| crystal | space group | functional | result | experiment |
|---|---|---|---|---|
| Ba2Sn6Te9 | No. 162 | DFT (r2SCAN) | volumetric mass density 5.75 g/cm^3; formation energy ΔE_cp relative to the most competing phases 75 meV per atom; cohesion energy 3.21 eV/atom; total DOS at the Fermi energy 0.82 per eV per atom | - |
| SD-Li2PO2N | - | DFT (r2SCAN) | volumetric mass density 2.64 g/cm^3; formation energy ΔE_cp relative to the most competing phases -7 meV per atom; cohesion energy 4.89 eV/atom | - |
| YCI | No. 12 | DFT (PBEsol) | K 21 GPa; elastic shear modulus 12 GPa; Young's modulus E 31 GPa | bulk modulus = 37 GPa (layered monoclinic C2/m, 300 K, neutron powder diffraction under pressure) |
| InGaSSe | No. 8 | PBE+D3(BJ) | computed energy gap 0.8 eV | - |